DFT results

With G0W0@r²SCAN, we obtain for rhombohedral chromium(III) fluoride [R$\bar{3}$c] (start: r²SCAN) a G₀W₀(r²SCAN) bandgap of 5.93 eV, a minimum spin-conserving direct band gap (r2SCAN+G0W0) of 5.95 eV, a CBM exchange splitting ΔE$_{ex}$ (G₀W₀/r²SCAN) of 0.00 eV and a spin splitting ΔE$_{VBM}$ (G₀W₀/r²SCAN) of 0.00 eV.

With PBEsol+DMFT, we obtain for cubic HfTaNbIr [F$\bar{4}$3m] a largest paramagnetic-state d-shell local moment at long times of 0.207 μ_B, a max. instantaneous d moment of 1.716 μ_B and a quasi-particle mass in units of the bare band mass of 1.086.

Calculations on the (100) surface of orthorhombic YSbSe$_3$ [Pnma] with r²SCAN yield a surface ionization potential of 5.73 eV.

Calculations on alpha-Bi2O2(SeO3) [Aem2] (no spin) with r²SCAN+rVV10 yield a mean atomic volume of 15.7 Å³/atom. As measured, Bi2O2(SeO3) (Aem2) has a volume of 15.91 Å³/atom (293 K, diffraction).

Calculations on Sn(110) deposited on Si$_3$Ge(210) [diamond structure (310)] with r²SCAN+rVV10 yield a minimum atom–atom distance between film and substrate of 2.58 Å and an interface dipole (ID) of -0.52 eV.

With HSE06, we obtain for orthorhombic SrYCuSe$_2$S [Cmcm] a theoretical minimum direct band gap of 2.32 eV and a bandgap calculated with spin–orbit coupling (SOC) of 1.94 eV.

With r²SCAN with HSE06 band edges, we obtain for Lu$_3$Si$_5$/AlAs(001) (remark: this method failed a lab check: a barrier's change between two contacts on one III–V crystal; this method failed a lab check: a barrier's change between two nitrides or other such compounds on Si or Ge) a φ$_{Bn}$ of 0.53 eV and a φ$_{Bp}$ of 1.47 eV.

With r²SCAN+rVV10, we obtain for glassy SiC$_{1.156}$N$_{0.969}$ (2.604 g/cc) (remark: a learned potential made the glass) a Cahill–Pohl κ$_{min}$ at 300 K of 1.6 W m⁻¹ K⁻¹, a Cahill–Pohl κ$_{min}$ in the high-temperature limit of 2.4 W m⁻¹ K⁻¹, a longitudinal speed of sound of 9.88 km/s and a transverse sound speed c$_T$ of 5.80 km/s.

Calculations on hexagonal YbGaAl [P6$_3$/mmc] with r²SCAN yield an unscreened intraband plasma energy of 3.89 eV, a smallest eigenvalue of the unscreened plasma frequency tensor of 3.57 eV, a lowest volume plasmon energy E$_p$ of 14.09 eV, a solar absorptance α$_s$ (opaque) of 39 %, a light transmittance τ$_v$ of a 10 nm layer of 24 % and a hyperbolic bandwidth of 0.00 eV.

With r²SCAN+U, we obtain for triclinic Li$_2$USnCl$_8$ [P$\bar{1}$] a m* of holes at 2° from the c-axis of 0.76 m0, an effective hole mass at 4 degrees from the direction perpendicular to the a–c plane of 10 m0 and a hole effective mass at 4° from the a axis of 36 m0.

With r²SCAN, we obtain for orthorhombic BaIrAl$_2$ [Cmcm] a Drude plasma energy of 3.6 eV, a root-mean-square Fermi velocity of 0.56 ×10⁶ m/s, an ω$_{log}$ of 14 meV, a λ-weighted rms phonon frequency √⟨ω²⟩ of 20 meV, a λ⟨(ħω)²⟩ of 150 meV² and a λ-weighted median phonon energy of 12 meV.

Calculations on Se on Cl's site in Na2Ca3B5O8(SO4)2(OH)2Cl [C2/c] with HSE06 yield a (3+/2+) triple donor level above the valence band of 1.23 eV, a (3+/2+) triple donor level below the conduction band of 6.28 eV, a (0/-) acceptor level above the valence band of 3.27 eV and a (0/-) acceptor level below the conduction band of 4.24 eV.

With r²SCAN, we obtain for orthorhombic Ni$_3$Ga$_2$Al [P2$_1$2$_1$2$_1$] a theoretical band-gap energy of 0.00 eV.

With PET-OMat-S (machine-learned potential), we obtain for tetragonal ScAsS [P4/nmm] a compression modulus of 89 GPa.

Calculations on tetragonal Mn$_3$Pd$_4$Zn [I4/mmm] with r²SCAN yield a mean atomic volume of 14.6 Å³/atom.

Calculations on CsW3Cl9 [P-3] with HSE06 yield a magnitude of the largest W magnetic moment within atomic spheres of 0.97 μ_B.

Calculations on monoclinic SrCa$_3$Rh [Pm] with r²SCAN yield an elastic modulus c$_{44}$ of 14.0 GPa, an elastic modulus c$_{55}$ of 12.2 GPa, an elastic modulus c$_{66}$ of 10.5 GPa, an elastic modulus c$_{15}$ of 1.6 GPa, an elastic modulus c$_{25}$ of 0.2 GPa and an elastic modulus c$_{35}$ of 1.0 GPa.

With r²SCAN+rVV10, we obtain for a neutral Te vacancy in Ge8Te7Se [R3m] (site 9b at 0.17 0.83 0.6, Te-rich) a defect formation energy of 1.95 eV.

Calculations on huntite-type gadolinium iron borate with r²SCAN+U and HSE06 (remark: signs depend on the cell's orientation) yield a piezoelectric stress constant (e$_{11}$) of 0.94 C/m2 and a piezoelectric stress constant (e$_{14}$) of -0.35 C/m2.

With r²SCAN with HSE06 band edges, we obtain for carbon on the oxygen site in orthorhombic La$_2$Ta$_3$O$_8$S$_2$ [Pnnm] (4g position, fractional coordinates 0.13, 0.55, 0, growth environment where the defect forms most readily) (remark: further charges may be stable) a defect formation energy with E$_F$ halfway between the VBM and CBM of 2.02 eV.

With r²SCAN+DMFT at 600 K with no U on the anions, paramagnetic, at long wavelengths, we obtain for orthorhombic PbVO$_3$ [Pnma] a static electronic refractive index (DFT+DMFT) of 2.39.

With r²SCAN, we obtain for tetragonal Y$_2$Ni$_2$Pt$_5$Ga [P4/mbm] a principal EFG component V$_{zz}$ at the Y site of -4.09 ×10²¹ V/m², an EFG asymmetry parameter η at the Y site of 0.63, a principal EFG component V$_{zz}$ at the Ni site of 2.95 ×10²¹ V/m², an absolute value of the nuclear quadrupole coupling constant of nickel of 11.6 MHz and a highest NQR transition frequency for Ni of 5.84 MHz.

Calculations on PrOCl(001) deposited on Ca$_2$ZnN$_2$(001) with r²SCAN+rVV10 yield a work of separation of 0.31 J m-2, a minimum atom–atom distance between film and substrate of 3.07 Å and an interface dipole (ID) of 0.37 eV.

With r²SCAN, we obtain for cubic HfVOsAl [F$\bar{4}$3m] a compression modulus of 176 GPa.